rhombohedral boron carbide [R-3m, no. 166]
functional: revPBE+D3
static εr: 9.3
expt.: static permittivity = 10 (rhombohedral)

BaMoO4 [C2/m], (010) surface, ending in 2 O (out of MoO2) over Mo (out of MoO2) and Ba, from the bulk band edges
functional: r2SCAN meta-GGA
surface EA: 3.49 eV

SrNi2Cu intermetallic [R-3m, no. 166]
functional: r2SCAN meta-GGA
unscreened Drude ħω_p: 4.75 eV
minimum unscreened ħω_p over polarizations: 2.66 eV
lowest volume plasmon energy Ep: 6.73 eV
Q_LSP (−ε′/ε″) at 633 nm: 0.23
solar absorptivity of the opaque material: 44 %
T_vis of a 10 nm film: 35 %

Pt3Au5 [Cmmm]
functional: r2SCAN meta-GGA
average interband contribution to Im(ε) in the 800–2500 nm range: 29

hexagonal boron nitride (0001)/cubic calcium telluride (100)
functional: r²SCAN+rVV10
work of separation (WoS): 0.285 J/m²
shortest nearest-neighbor distance across the interface: 3.76 angstrom
dipole potential step across the interface: -0.234 eV

CuMnInTe3 [Cm]
functional: r²SCAN+rVV10
absolute value of the nuclear quadrupole coupling constant of manganese: 7.05 MHz
highest Mn NQR frequency: 1.88 MHz
zz component of the In electric-field-gradient tensor in its principal axis system: -4.48 ×10²¹ V/m²
indium electric field gradient (EFG) asymmetry parameter: 0.79
absolute value of the nuclear quadrupole coupling constant of indium: 83.5 MHz
highest In NQR frequency: 13.2 MHz

SnP2Se3S3 [R3, no. 146], p-type carriers
functional: r²SCAN+SOC
remark: The undoped crystal's own electrons and holes change the coefficient by 10 μV/K or more up to 10¹⁸ per cm³ at 900 K, and the second set's often at heavier doping and lower temperature too. Those values hang on the gap, and on giving electrons and holes the same relaxation time. r2SCAN usually makes a gap too narrow. HSE06 gives these bands a gap of 1.51 eV
Seebeck coefficient at 900 K and a carrier concentration of 1e+18 cm⁻³: 482 μV K⁻¹
Seebeck coefficient at 900 K and a carrier concentration of 1e+19 cm⁻³: 530 μV K⁻¹
Seebeck coefficient at 900 K and a carrier concentration of 1e+20 cm⁻³: 336 μV K⁻¹
Seebeck coefficient at 900 K and a carrier concentration of 1e+21 cm⁻³: 142 μV K⁻¹

Sc4FeBi intermetallic [C2/c, no. 15]
functional: r2SCAN meta-GGA
plasma frequency ωp: 1.49 eV
root-mean-square Fermi velocity: 1.95 ×10⁵ m/s
λ × ρ0: 46.4 ×10⁻¹⁶ Ω m²
minimum unscreened plasma frequency: 1.20 eV
plasma frequency along the direction where it is highest: 1.87 eV
ρλ along the most favorable axis: 31.3 ×10⁻¹⁶ Ω m²

Zr5Bi3N (zirconium bismuth nitride) [P63/mcm, no. 193]
functional: r2SCAN meta-GGA
atomic volume: 20.9 Å³/atom

Sr2MnPdO6 (strontium manganese palladium oxide) [R-3m, no. 166]
functional: HSE06 hybrid DFT
calculated direct gap Eg^dir: 2.03 eV

Zr6Sn2C [Fm-3m]
functional: r2SCAN meta-GGA
dNN(Zr–C): 2.29 angstrom
dNN(Zr–Sn): 3.20 angstrom

Sr3C (strontium carbide) [Cmme, no. 67], at 1 GPa
functional: HSE06 hybrid DFT
atomic volume: 35.1 Å³/atom

TlNiGaO4 (thallium nickel gallium oxide) [Imma, no. 74]
functional: r²SCAN+U
DOS effective mass md* of the conduction band: 0.21 mₑ
effective density of states at the conduction band edge at 300 K: 2.4e+18 cm^-3
energy separation to the next conduction band of the same spin: 2.38 eV
effective mass of holes: 2.5 mₑ
density-of-states mass md* for holes: 6.4 mₑ
effective valence band density of states (300 K): 4.1e+20 cm^-3

aluminum antimonide, O on the Sb site, in the growth that favours it most
functional: r²SCAN+rVV10 with HSE06 band edges
remark: further charges may be stable
defect formation energy E^f for a mid-gap Fermi level: 3.34 eV

Ca4Pd4Ga3 intermetallic [C2/c, no. 15]
functional: r2SCAN meta-GGA
plasma frequency ωp: 2.84 eV
root-mean-square Fermi velocity: 3.76 ×10⁵ m/s
λ × ρ0: 25.4 ×10⁻¹⁶ Ω m²
minimum unscreened plasma frequency: 2.42 eV
plasma frequency along the direction where it is highest: 3.17 eV
ρλ along the most favorable axis: 21.8 ×10⁻¹⁶ Ω m²

CsK3SSe [R3m]
functional: HSE06 hybrid DFT
calculated Eg: 2.90 eV

La3Hf/hafnium oxide interface
functional: r2SCAN meta-GGA
remark: a learned potential made the glass
work function Φ of the detached electrode: 2.815 eV

Au8Ga [Immm]
functional: r2SCAN meta-GGA
elastic tensor component C44: 5.7 GPa
elastic tensor component C55: 18.9 GPa
elastic tensor component C66: 16.5 GPa

RbInSn2Cl6 (rubidium indium tin chloride) [C2/c, no. 15]
functional: r²SCAN+rVV10
energy above hull (E_hull): 71 meV/atom
cohesive energy per atom: 3.20 eV/atom
density: 3.46 g/cm^3
heat of formation with spin-orbit effects included: -1.365 eV/atom

La3CuN (lanthanum copper nitride) [Pnma, no. 62]
functional: r2SCAN meta-GGA
D(EF): 0.60 per eV per atom

BaSn2O3 (barium tin oxide) [Imma, no. 74], p-type carriers
functional: HSE06+SOC
Seebeck coefficient at 600 K and a carrier concentration of 1e+18 cm⁻³: 575 μV K⁻¹
Seebeck coefficient at 600 K and a carrier concentration of 1e+19 cm⁻³: 378 μV K⁻¹
Seebeck coefficient at 600 K and a carrier concentration of 1e+20 cm⁻³: 193 μV K⁻¹
Seebeck coefficient at 600 K and a carrier concentration of 1e+21 cm⁻³: 49 μV K⁻¹

potassium hydrogen difluoride [R-3m, no. 166]
functional: DFT-LDA
bulk modulus B0: 34 GPa
expt.: KHF2 (I4/mcm): bulk modulus = 25.1 GPa (powder)

CsCu4Se3 (cesium copper selenide) [P4/mmm, no. 123]
functional: r2SCAN meta-GGA
wavelength of the reflectance dip: 660 nm
reflectivity at the dip wavelength: 17 %

C4H16Cl4FeN2 [P21/c, no. 14], at 0.5 GPa
functional: rVV10
magnetic moment per atom: 0.15 μB per atom

Li4O(O2) [P-6m2, no. 187]
functional: HSE06 hybrid DFT
calculated Eg: 4.80 eV

rhombohedral double perovskite lanthanum nickel manganite
functional: HSE06 hybrid DFT
calculated Eg: 2.94 eV
expt.: La2NiMnO6 (phase not stated): band gap = 1.08 eV (direct)

TiV2Ru intermetallic [Immm, no. 71], neutral Ru vacancy, Ru-rich
functional: r2SCAN meta-GGA
formation energy before relaxation: 4.06 eV
Δμ_tot: 0.0 μB

BaMgZnGa2 [C2]
functional: MACE-MPA-0 (machine-learned potential)
atomic volume: 24.5 Å³/atom

SrLaMnSbO6 [Pc, no. 7]
functional: r²SCAN+U
remark: without LO-TO splitting
top zone-centre optical mode: 663 cm^-1

ZnTa2N4 (zinc tantalum nitride) [Fd-3m, no. 227], p-type carriers
functional: HSE06+SOC
highest power factor normalised by the relaxation time at 300 K: 14 ×10¹⁰ W/(m K² s)
highest power factor normalised by the relaxation time at 600 K: 45 ×10¹⁰ W/(m K² s)
highest power factor normalised by the relaxation time at 900 K: 78 ×10¹⁰ W/(m K² s)

RuSi [Pmmn]
functional: DFT (PBEsol)
formation energy per atom: -0.53 eV/atom
expt.: RuSi (phase not stated): formation enthalpy = -67 kJ/mol (298 K)

IrSb3S6 [P21/m], at 600 K
functional: r²SCAN+rVV10
cutoff frequency for 50% of the phonon heat transport: 53 cm^-1
cutoff frequency for 90% of the phonon heat transport: 112 cm^-1